C15H14BrNO4 (space group P1, #1) was studied in r2SCAN+rVV10, where its bulk modulus divided by modulus of rigidity equals 1.98, its longitudinal wave velocity equals 3.52 km/s, its shear sound velocity equals 1.93 km/s, its mean acoustic wave velocity equals 2.16 km/s, its Debye temperature TD equals 304 K and its κ_min equals 0.92 W/(m·K).
Within r2SCAN+rVV10, amorphous Zr0.79Ba0.21O1.79 (remark: a learned potential made the glass) is found to have a Born effective charge averaged over Ba atoms of 2.84 e, a Born effective charge averaged over O atoms of -2.51 e and a Born effective charge averaged over Zr atoms of 4.94 e.
LaZn4Ag2 (space group I4/mmm) was studied in HSE06 hybrid DFT, where its theoretical band gap equals 0.00 eV.
Within r2SCAN meta-GGA, Mn1 S1 Se4 Zn4 (space group Imm2, #44) (temperature: 300 K) is found to have a lattice thermal conductivity along the a axis within a single 100 nm grain of 6.6 W/(m·K), an intragranular κ_lat along the b axis (grain size 100 nm) of 4.2 W/(m·K) and a c-axis κph within one 100 nm crystallite of 5.3 W/(m·K).
Bi1 Ca1 Cl1 S2 (space group C2/m, #12) was studied in r2SCAN+rVV10, where its effective electron mass in the b direction equals 0.20 m0, its electron effective mass in a direction tilted 7 degrees from the c axis equals 0.69 m0 and its CB effective mass me* at 7° from the a* direction equals 2.6 m0.
YMg3Pt (space group P21/m) was studied in r2SCAN meta-GGA, where its 400–700 nm absorption cross section per volume of a sphere in water in the small-particle limit equals 21 μm²/μm³ and its 700–1350 nm absorption cross section per volume of a sphere in water in the small-particle limit equals 4.5 μm²/μm³.
Within r2SCAN meta-GGA, Mg1 Ni4 Sc5 (space group P4/mmm, #123) is found to have a modulus of elasticity in shear of 41.3 GPa, an elastic modulus (E) of 107 GPa, a Poisson ratio (ν) of 0.29, a theoretical density of 4.66 g cm⁻³, a bulk modulus (K) of 83.2 GPa and a universal anisotropy index A^U of 0.34.
Within r2SCAN meta-GGA, Al2 Ba1 Se6 Si1 (space group P1, #1) (-1.2% equibiaxial strain in (010)) (remark: without LO-TO splitting) is found to have a top zone-centre optical mode of 442 cm-1.
Ba2 N1 O3 P1 (space group Pnma, #62) (temperature: 300 K) was studied in r2SCAN meta-GGA, where its median free path ℓ of the phonons that carry heat equals 13 nm, its median group velocity of heat-carrying phonons equals 2.3 km/s and its thermal-conductivity-weighted median phonon lifetime equals 5.3 ps.
AlTi4N3 (space group P63/mmc) was studied in r2SCAN meta-GGA, where its V/N equals 11.2 Å³ per atom. When it is measured, the volume is 11.33 Å³/atom (diffraction).
Within r2SCAN shifted to the HSE06 gap, Na2Ru(NO)(NO2)4(OH)·2H2O (space group C2/m, #12) is found to have a refractive index (589 nm, 13° from c) of 1.72, a refractive index along the b axis at 589 nm of 1.74 and a 589 nm refractive index along an indicatrix axis inclined at 44° to a of 2.18.
Within r2SCAN meta-GGA, Al5 Hf1 Ru1 (space group P4/mmm, #123) is found to have an average atomic basin volume of hafnium from Bader analysis of 16.4 Å3, an average atomic basin volume of ruthenium from Bader analysis of 36.4 Å3 and an average atomic basin volume of aluminum from Bader analysis of 12.8 Å3.
Within OFR2, Au1 Ga3 Sc2 (space group P3m1, #156) is found to have an average DOS within approximately ±0.2 eV of the Fermi level of 0.246 states/eV per atom.
Br5 Sn1 Y1 (space group P21/m, #11) was studied in r2SCAN+rVV10, where its principal component of the electric field gradient at the yttrium site equals -3.73 ×10²¹ V/m², its quadrupole asymmetry parameter for yttrium equals 0.10, its principal component of the electric field gradient at the tin site equals -2.89 ×10²¹ V/m² and its quadrupole asymmetry parameter for tin equals 0.67.
PdPtAuZn (space group P4mm) was studied in r2SCAN meta-GGA, where its resistivity–mean free path product along the worst axis equals 10.9 ×10⁻¹⁶ Ω m².
Within r2SCAN+rVV10, the (311) surface of PaB12 (space group Fm-3m) is found to have a specific surface energy of 3.33 J m⁻².
Ni6 Ta1 V1 (space group Cmmm, #65) (uniaxial strain ∥ [100]: +2%) was studied in HISS, where its average DOS within approximately ±0.2 eV of the Fermi level equals 0.293 states/eV per atom, its E(ε) − E(0) equals 4.072 meV/atom and its uniaxial tensile stress (negative in compression) equals 6.007 GPa.
Within r2SCAN meta-GGA, SrB12H12 (strontium dodecahydro-closo-dodecaborate) (space group P31c, #159) (temperature: 600 K) is found to have a 50% thermal conductivity accumulation frequency of 51 cm-1.
Within r2SCAN+rVV10, Ru2 Ta1 Te6 (space group C2/m, #12) is found to have a magnitude of CQ(Ta) of 1415 MHz and a highest pure quadrupole resonance frequency of tantalum of 299 MHz.
Within PET-OMAD-S (machine-learned potential), Hf1 Mo1 N2 (space group Pmma, #51) is found to have a wavenumber of the lowest-lying optical phonon at the Brillouin zone centre (negative if imaginary) of 125.5 cm-1.
Within HSE06 with spin–orbit coupling, SrMg2Sb2 (space group P-3m1) is found to have a conductivity-to-relaxation-time ratio (undoped, a direction, 600 K) of 4.6e-05 ×10¹⁸ per Ω m s, a conductivity-to-relaxation-time ratio (undoped, a direction, 900 K) of 0.0051 ×10¹⁸ per Ω m s, an undoped electrical conductivity over relaxation time along the c axis at 600 K of 2.2e-05 ×10¹⁸ per Ω m s and an undoped electrical conductivity over relaxation time along the c axis at 900 K of 0.0024 ×10¹⁸ per Ω m s.
Within r2SCAN+rVV10, Pb2 Pu1 Rb3 S6 (space group C2/m, #12) is found to have a splitting between the top valence band and the next same-spin band of 0.29 eV.
Within r2SCAN+rVV10, OsIr2 (space group P4/mmm) is found to have a bulk modulus K of 408 GPa.
Within r2SCAN meta-GGA, Sc4AlSnN2 (space group P-6m2) is found to have an absorptive part of the interband relative permittivity at 0.5 eV of 36, an absorptive part of the interband relative permittivity at 0.75 eV of 31, an absorptive part of the interband relative permittivity at 1 eV of 29, an absorptive part of the interband relative permittivity at 1.25 eV of 27, an absorptive part of the interband relative permittivity at 1.5 eV of 16 and an absorptive part of the interband relative permittivity at 2 eV of 14.
RbTlNpBr6 (space group P-31c) was studied in r2SCAN+U, where its E_above_hull equals 38 meV/atom and its theoretical density equals 4.52 g cm⁻³.
Na3Bi (sodium bismuthide) (space group Fm-3m, #225) was studied in r2SCAN with spin–orbit coupling (remark: The undoped crystal's own electrons and holes change the coefficient by 10 μV/K or more up to 10¹⁹ per cm³ at 300 K, up to 10²⁰ at 600 K and up to 10²⁰ at 900 K, and the second set's often at heavier doping and lower temperature too. Those values, of which some even have their sign reversed, hang on the gap, and on giving electrons and holes the same relaxation time. r2SCAN can close a real gap. HSE06 gives these bands no gap), where its 300 K intrinsic carrier concentration equals 1.2e+18 per cm³, its 600 K intrinsic carrier concentration equals 4.8e+18 per cm³ and its 900 K intrinsic carrier concentration equals 1.3e+19 per cm³.
Within DFT (PBEsol), the neutral V(Au) defect (next to 8 Au and 2 Cu) in Au11 Cu1 Sr1 (space group P-1, #2) (26-atom simulation cell, with respect to the elemental phases) is found to have an E_f of 0.97 eV.
GeO (germanium(II) oxide) (space group Pca21, #29) (temperature: 300 K) was studied in r2SCAN+rVV10, where its κ-weighted median phonon group velocity for transport along the most conductive direction equals 2.2 km/s and its τ_median of heat carriers along the axis of largest κ equals 30 ps.
Within r2SCAN+rVV10, a SiS2(100)/SiC2N4(111) stack is found to have a shortest film–substrate distance of 1.71 Å.
Electrons in ZrSnO4 (space group C2/c) was studied in r2SCAN with spin–orbit coupling, where its 300 K Seebeck coefficient when doped to 1e+18 carriers per cubic centimeter equals -484 uV/K, its 300 K Seebeck coefficient when doped to 1e+19 carriers per cubic centimeter equals -296 uV/K, its 300 K Seebeck coefficient when doped to 1e+20 carriers per cubic centimeter equals -160 uV/K and its 300 K Seebeck coefficient when doped to 1e+21 carriers per cubic centimeter equals -57 uV/K.
K1 N6 Y2 Zr3 (space group P-3m1, #164) was studied in r2SCAN+rVV10, where its theoretical density equals 5.74 g cm⁻³, its E_hull (compound itself excluded from the hull) equals -9 meV/atom, its atomisation energy per atom equals 6.53 eV atom⁻¹ and its density of states at the Fermi level equals 0.08 per eV per atom.
Ga1 Nb2 Rh2 Sb1 (space group I-42d, #122) was studied in r2SCAN meta-GGA, where its band center of the strongest IR absorption equals 229 cm-1, its intensity of the strongest IR band equals 1277 km/mol, its total intensity of the IR-active modes equals 3122 km/mol and its frequency of the highest polar LO mode equals 274 cm-1.